Simulation summary

crystal; space group; case; method; remark; result; experiment
Ca6N3H2; C2/m; -; r2SCAN; -; "EFG tensor eigenvalue Vzz for H 0.04 ×10²¹ V/m²; η of the EFG at H 0.10; size of the H NMR quadrupolar coupling CQ 0.0028 MHz; highest nuclear quadrupole resonance frequency of hydrogen 0.0022 MHz"; -
MnMg30CuO32; P4/mmm; -; r²SCAN+U; -; "average QTAIM atomic volume of Cu 8.8 Å3; average QTAIM atomic volume of Mg 4.5 Å3; average QTAIM atomic volume of Mn 9.0 Å3; average QTAIM atomic volume of O 14.0 Å3"; -
4H-SnS2; P63mc; -; G₀W₀@r²SCAN; -; computed fundamental band gap from G₀W₀ 2.15 eV; band gap 2.22 eV (4-layer polytype, optical absorption)
BiAgSr2O6; P21/c; at T = 300 K; r2SCAN; -; "50% thermal conductivity accumulation frequency 43 cm⁻¹; 90% thermal conductivity accumulation frequency 123 cm⁻¹"; -
Y3CoSn3; C2/m; -; r2SCAN; metallic, and in good metals electrons carry most of the heat; "Pugh's ductility index (B/G) 1.76; longitudinal speed of sound 4.45 km/s; transverse acoustic velocity 2.53 km/s; mean sound velocity vm 2.81 km/s; Debye temperature θD 288 K; minimum lattice contribution to the thermal conductivity 0.62 W/(m·K)"; -
Sn2CdMgO6; Pm; -; PBEsol; -; "transverse sound velocity vt of the polycrystalline aggregate 2.583 km/s; ΘD (elastic) 357.6 K"; -
SnPbSeS; Pmm2; (100) in-plane biaxial strain of +2%; r2SCAN; -; "cell length a 4.154 Å; b 6.142 Å; unit-cell parameter c 8.822 Å; crystal density 6.448 g/cm^3; average distance from each atom to its closest neighbor 2.866 Å; shortest center-to-vertex distance in the Sn coordination polyhedron 2.707 Å"; -
Zr2GeSiSe2; P-4m2; -; r2SCAN; -; "EFG tensor eigenvalue Vzz for Zr -0.45 ×10²¹ V/m²; η of the EFG at Zr 0.87; size of the Zr NMR quadrupolar coupling CQ 1.93 MHz; highest nuclear quadrupole resonance frequency of zirconium 0.521 MHz; EFG tensor eigenvalue Vzz for Ge -13.1 ×10²¹ V/m²; η of the EFG at Ge 0.00"; -
zirconium phosphate sulfate; Cc; -; r2SCAN; -; "C11 163 GPa; C12 86.2 GPa; C13 65.8 GPa; C22 163 GPa; C23 65.5 GPa; C33 61.9 GPa"; -
rock-salt HoTe; Fm-3m; -; r²SCAN+rVV10; 4f levels left out; computed band gap with SOC 0.00 eV; -
1T-ZrS2; P-3m1; interstitial H, in the growth that favours it most; r²SCAN+rVV10 with HSE06 band edges; further charges may be stable; defect formation energy with EF halfway between the VBM and CBM 0.76 eV; -
Rb3NpPu2Te6; C2/m; -; HSE06; -; computed minimum direct energy gap 2.02 eV; -
NbClF8; Pcca; -; r²SCAN+rVV10; -; "EFG tensor eigenvalue Vzz for Nb -6.80 ×10²¹ V/m²; η of the EFG at Nb 0.07; size of the Nb NMR quadrupolar coupling CQ 52.6 MHz; highest nuclear quadrupole resonance frequency of niobium 8.77 MHz; EFG tensor eigenvalue Vzz for Cl -78.5 ×10²¹ V/m²; η of the EFG at Cl 0.19"; -
LiCaTiF6; Cc; -; r²SCAN+U; -; "opposite-spin valence band edge below the VBM 4.53 eV; energy separation between the spin-up and spin-down conduction band minima 0.65 eV"; -
Ga6CuAc; P4/mmm; -; r2SCAN; -; "average QTAIM atomic volume of Ac 25.4 Å3; average QTAIM atomic volume of Cu 15.1 Å3; average QTAIM atomic volume of Ga 18.9 Å3"; -
PdTa2Ti5; Fmm2; neutral interstitial oxygen atom, 32-site supercell, all Δμ = 0 relative to the elemental phases; HSE06; doubtful: it includes the strain energy of another functional's geometry; E_f -5.33 eV; -
ZnCdMg2O4; I-42m; zinc-site lithium; r²SCAN with HSE06 band edges; further charges may be stable; "no-phonon line energy for electron trapping by the defect in charge state 0 1.86 eV; Franck–Condon relaxation energy on electron trapping by the 0 charge state 0.86 eV; avg. phonon energy (e⁻ capture at q = 0) 52 meV; Huang–Rhys factor (lower bound) for electron capture in the 0 charge state 16.5; classical NMP barrier (e⁻ capture, initial charge state 0) 0.30 eV; PL band maximum ħω_max for radiative capture of a CBM electron in charge state 0 1.01 eV"; -
silicon(IV) selenide; P21/c; -; r²SCAN+rVV10; -; "C44 22.4 GPa; C55 6.1 GPa; C66 11.5 GPa; C15 3.8 GPa; C25 -4.6 GPa; C35 -9.2 GPa"; -
Hf3Ni4Si2; P-62m; -; r2SCAN; -; ρλ along the worst axis 28.6 ×10⁻¹⁶ Ω m²; -
Sr2Br3Cl; C2/m; -; r²SCAN+rVV10; -; "me* at 4° from the (100) plane normal 0.44 mₑ; electron effective mass perpendicular to that direction 0.41 mₑ"; -
TcTl2BrCl6; P1; -; r²SCAN+rVV10; -; "magnitude of the Tc spin magnetic moment with spin-orbit coupling 1.87 μ_B; magnitude of the Br spin magnetic moment with spin-orbit coupling 0.19 μ_B; net spin moment with SOC 2.00 μB per formula unit"; -
Ga3Zn4Mg2; P-1; -; r2SCAN; -; "unscreened free-carrier plasma energy ħω_p 6.90 eV; minimum unscreened plasma energy over polarizations 6.12 eV; lowest plasmon energy ħω_pl 13.23 eV; Q_LSP (−ε′/ε″) at 633 nm 0.66; solar absorptance of an opaque sample 23 %; luminous transmittance T_lum for a 10 nm thin film 10 %"; -
Cu4La4As3P; Imm2; under 6 GPa; mTASK; -; N(E) within ~0.4 eV of EF 0.516 states/eV per atom; -
MnAmSe2O6Cl; P-1; -; r²SCAN+U; -; formation energy per atom -1.78 eV/atom; -
rhombohedral Al2O3 (0001)/α-Mg3Sb2 (10-11) junction; -; -; r²SCAN+rVV10 with HSE06 band edges; -; "valence band discontinuity ΔEv (positive if higher in Al2O3) -2.89 eV; conduction band discontinuity ΔEc (positive if higher in Al2O3) 4.78 eV"; -
Fe2CoGe; P4/mmm; -; r2SCAN; -; "relative change in magnetic moment per unit volumetric strain, (dM/M)/(dV/V) 0.80; bulk modulus of elasticity 142 GPa"; -
VNi14As; P4/mmm; -; r2SCAN; -; saturation magnetization 0.40 T; -
RuPbF7; P-1; -; r²SCAN+rVV10 shifted to the HSE06 gap; -; "RI at 589 nm (vibration direction 37° from a) 1.94; refractive index at 589 nm in a direction 33° from the b axis 1.97; n (λ = 589 nm, E at 29° to c) 1.97"; -
Y2AlVO6; P21/c; -; r²SCAN+U; without LO-TO splitting; maximum zone-center phonon frequency (no LO-TO splitting) 717 cm⁻¹; -
film of L12 Ni3Si (110) on chalcopyrite CuBS2 (101); -; -; r²SCAN+rVV10; -; "shortest distance across the interface 2.16 Å; interface dipole potential -0.274 eV"; -
YPS4; I41/acd; S vacancy, site 32g at 0.09 0.11 0.0, in the growth that favours it most; r²SCAN with HSE06 band edges; further charges may be stable; "ΔEf(q = +2) with the Fermi energy at the VBM -0.93 eV; ΔEf(q = +1) with the Fermi energy at the VBM -0.18 eV; ΔEf(q = 0) with the Fermi energy at the VBM 0.89 eV"; -
Th4Sb3Te; Cmmm; -; r2SCAN; -; B0 83 GPa; -